Calculated properties

With r2SCAN, we obtain for Ni9In2Sb in P4/mmm a quadrupole coupling size (Sb) of 17.3 MHz and a highest NQR line (Sb) of 5.20 MHz.

With r2SCAN, we obtain for Ca3Ni2Cu2Sb4 in P-3m1 a field gradient Vzz (Ni) of 2.49 ×10²¹ V/m², a field gradient's asymmetry (Ni) of 0.00, a quadrupole coupling size (Ni) of 9.76 MHz, a highest NQR line (Ni) of 4.88 MHz, a field gradient Vzz (Cu) of 6.82 ×10²¹ V/m² and a field gradient's asymmetry (Cu) of 0.00.

Calculations on LuTiO3 in Pnma with Boltzmann equation in r2SCAN+U (remark: without scattering by spins) yield a ratio of the lattice thermal conductivity in r2SCAN+U at 300 K in the best direction to that in the worst of 1.24, a lattice thermal conductivity in r2SCAN+U at 300 K in the worst direction of 4.09 W/(m K) and a mean lattice thermal conductivity at 300 K by the Boltzmann equation in r2SCAN+U of 4.49 W/(m K).

With HSE06 with spin–orbit coupling, we obtain for electrons in Li3B7O12 in P-1 a Seebeck coefficient at 600 K (doping 1e+18 per cm³) of -544 μV/K, a Seebeck coefficient at 600 K (doping 1e+19 per cm³) of -348 μV/K, a Seebeck coefficient at 600 K (doping 1e+20 per cm³) of -164 μV/K and a Seebeck coefficient at 600 K (doping 1e+21 per cm³) of -42 μV/K.

With r2SCAN, we obtain for La2MgAl in Imm2 a reflectance (450 nm) of 58 %, a reflectance (550 nm) of 64 %, a reflectance (633 nm) of 66 % and a reflectance (650 nm) of 65 %.

Calculations on Hf2N in P-3m1 with PBEsol with spin–orbit coupling yield a phonon energy below which half of the resistivity at 77 K lies of 14 meV.

With r2SCAN+rVV10, we obtain for Ag2TeSe2 in C2/m a states at the Fermi level of 0.21 per eV per atom.

With r2SCAN+rVV10 and r2SCAN, we obtain for RbDy2CuSe4 in Cmcm an electron Frohlich coupling of 1.81, an electron polaron binding of 41 meV, an electron polaron mass of 0.94 m_e, a hole Frohlich coupling of 1.72, a hole polaron binding of 39 meV and a hole polaron mass of 0.85 m_e.

With r2SCAN+rVV10, we obtain for I4/mmm In(110) on P6/mmm MgB2(10-10), fit 3 a work of separation of 1.62 J/m², a shortest distance across of 2.32 Å and a contact potential of -0.666 eV.

With HSE06, we obtain for hydrogen in an interstitial position (H(i)) in NbO(AsO4) in P4/n a transition level above valence band (+1/0) of 3.84 eV, a transition level below conduction band (+1/0) of 1.00 eV, a transition level above valence band (0/-1) of 3.94 eV and a transition level below conduction band (0/-1) of 0.90 eV.

With PBEsol, we obtain for ordered Hg0.5Cd0.5Se0.5Te0.5 in P3m1 a computed band gap of 0.0 eV.

Calculations on CsNaMgSe2 in I-4m2 with r2SCAN+rVV10 yield a volume of 30 Å³/atom.

With r2SCAN+U, we obtain for YCr(PO4)2 in P-3m1 an electron mass (in the ab plane) of 4.9 m_e and an electron mass (along c) of 41 m_e.

With r2SCAN+rVV10, we obtain for Cs2TlInBr6 in Fm-3m (remark: has imaginary modes; without LO-TO splitting) a top optical phonon of 179 cm-1.

Calculations on Cu2SiSe3 in Cmc21 (at 600 K) with r2SCAN yield a lattice thermal conductivity within one 100 nm grain (a) of 1.1 W/(m K), a lattice thermal conductivity within one 100 nm grain (b) of 1.1 W/(m K) and a lattice thermal conductivity within one 100 nm grain (c) of 1.2 W/(m K).

In experiments on Co2TiSn (Fm-3m), the formation enthalpy is -154 kJ/mol, or -0.398 eV/atom (powder, 298 K, high-temperature direct synthesis calorimetry). Calculations on Heusler Co2TiSn in Fm-3m with r2SCAN yield an energy of formation of -0.4 eV/atom.

Calculations on Na2OsCdH6 in P-3m1 with r2SCAN yield a computed least direct gap of 2.61 eV and a computed band gap with spin-orbit coupling of 2.29 eV.

With MACE-MPA-0 (machine-learned potential), we obtain for the (11-20) surface of Zr4CuC2N in R-3m (8.2 Å film) a surface energy of 2.3 J/m2.

With r2SCAN, we obtain for V6IrAu in Pm-3 an energy of formation of -0.3 eV/atom.

Calculations on Ca2Pt2Sn in Immm with r2SCAN yield a nearest neighbours (Pt–Pt) of 2.68 Å, a nearest neighbours (Pt–Sn) of 2.70 Å and a nearest neighbours (Ca–Pt) of 3.07 Å.

Calculations on Al on Mg's site in AgMg2InSe4 in I-42m with r2SCAN+rVV10 with HSE06 band edges yield a transition level above valence band (+1/0) of 2.18 eV and a transition level below conduction band (+1/0) of 0.04 eV.

With r2SCAN, we obtain for Ca3Cu2Zn4 in C2/m a mean Bader charge (Ca) of 1.36 e, a mean Bader charge (Cu) of -0.75 e and a mean Bader charge (Zn) of -0.64 e.

With PBEsol, we obtain for KAgF6 in R-3m (at 4.5 GPa) a lowest optical phonon at the zone centre (negative if imaginary) of -75.83 cm⁻¹, a mean electronic relative permittivity of 3.631 and a long-wavelength refractive index (mean over directions) of 1.905.

With HSE06, we obtain for a native selenium interstitial (Se(i)) in ordered MoSe1.5S0.5 in P3m1 a transition level above valence band (+1/0) of 0.29 eV and a transition level below conduction band (+1/0) of 0.93 eV.